Computed values

At the r2SCAN+U level, quadruple perovskite Fe₄Cu₃YO₁₂ (space group Im3̄, cubic) shows an energy of formation of -1.61 eV per atom.
According to r2SCAN0, L12 IrMn₃ (space group Pm3̄m, cubic) has an energy of formation of -0.35 eV per atom.
According to r2SCAN, PbBaSi₂O₆ (space group Cmcm, orthorhombic) has an energy of formation of -2.82 eV per atom.
According to r2SCAN, BaSrLaBiO6 (space group P-1) has an energy of formation of -2.59 eV per atom.
At the MACE-MPA-0 (machine-learned potential) level, PbCaK₂Cl₆ (space group Fm3̄m, cubic) shows an energy of formation of -1.92 eV per atom.
At the r2SCAN+U level, Sr3CrSbO7 (space group I4mm) shows an energy of formation of -2.67 eV per atom.
According to r2SCAN, CaZnF4 (space group Cmc21) has an energy of formation of -3.35 eV per atom.
According to r2SCAN, Ga₄AgNi₅ (space group P4/mmm, tetragonal) has an energy of formation of -0.27 eV per atom.
According to r2SCAN, Hf3ZrO8 (space group P-1) has an energy of formation of -3.79 eV per atom.
At the HSE06 level, barium pyroarsenate (Ba₂As₂O₇) (space group C2/c, monoclinic) shows an energy of formation of -2.16 eV per atom.
According to r2SCAN, HgTi (space group P4/nmm, tetragonal) has an energy of formation of -0.03 eV per atom.
According to r2SCAN, Al₃ZnV₁₂ (space group Pmmm, orthorhombic) has an energy of formation of -0.13 eV per atom.
According to PET-OMATPES (a learned potential that was trained on r2SCAN), at its own relaxed structure and not DFT's, HfAu (space group P4/nmm) has an energy of formation of -0.60 eV per atom.
At the r2SCAN+SOC level, Al₂CuZnPd₄ (space group Cmmm, orthorhombic) shows an energy of formation of -0.69 eV per atom.
At the PET-OMAD-S (machine-learned potential) level, Hg₃Cd₃Se₂Te₄ (space group Cm, monoclinic) shows an energy of formation of -0.30 eV per atom.
According to r2SCAN, Al2SeS (space group P2/m) has an energy of formation of -0.87 eV per atom.
According to r2SCAN, InRbSiO₄ (space group P31c, trigonal) has an energy of formation of -2.36 eV per atom.
At the r2SCAN level, rock-salt barium polonide shows an energy of formation of -1.88 eV per atom.
According to SevenNet-0 (machine-learned potential), Ba2InAsO6 (space group Fm-3m) has an energy of formation of -2.04 eV per atom.
According to r2SCAN, Al₈Ir₄B (space group I4₁/acd, tetragonal) has an energy of formation of -0.83 eV per atom.
According to HSE06, CuPt₄Mn₃ (space group P4/mmm, tetragonal) (remark: not the ground state; doubtful: it relaxed to a cell whose proportions differ from the given one's by over 8%) has an energy of formation of -0.66 eV per atom.
According to r2SCAN, Zn₆PdMg₂ (space group C2/m, monoclinic) has an energy of formation of -0.22 eV per atom.
At the r2SCAN+U level, WNiLi₄O₆ (space group C2, monoclinic) shows an energy of formation of -2.16 eV per atom.
At the LDA level, Ni3Si2 (space group R-3m) (remark: doubtful: it includes the strain energy of another functional's geometry) shows an energy of formation of -0.56 eV per atom. In experiments on Ni3Si2 (Cmc21), the formation enthalpy is -0.481 eV/atom (298 K).
At the r2SCAN+U level, Mo(S2O5)(SO4) (space group Cc) shows an energy of formation of -1.39 eV per atom.
According to RPBE, uranium disilicide (USi₂) (space group I4₁/amd, tetragonal) has an energy of formation of -0.35 eV per atom. In the lab, USi2 (I41/amd) shows a formation enthalpy of -131 kJ/mol (direct-reaction calorimetry).
According to HSE06, Rh2CoBi (space group I4/mmm) (remark: doubtful: it relaxed to a cell whose proportions differ from the given one's by over 8%) has an energy of formation of -0.32 eV per atom.
At the MACE-MPA-0 (machine-learned potential) level, GaAlIn₃P₂As₃ (space group Pm, monoclinic) shows an energy of formation of -0.28 eV per atom.
At the TM level, ScCaSeS (space group R3m, rhombohedral) shows an energy of formation of -1.98 eV per atom.
According to HSE06, Mn2VO5 (space group C2/c) has an energy of formation of -2.17 eV per atom.
At the r2SCAN+rVV10 level, BiFr₄Br (space group C2/c, monoclinic) shows an energy of formation of -0.93 eV per atom.
According to r2SCAN0, Au₂Y (space group I4/mmm, tetragonal) has an energy of formation of -0.92 eV per atom. Experimentally, it has a formation enthalpy of -253.8 kJ/mol, or -0.8768 eV/atom (high-temperature direct synthesis calorimetry).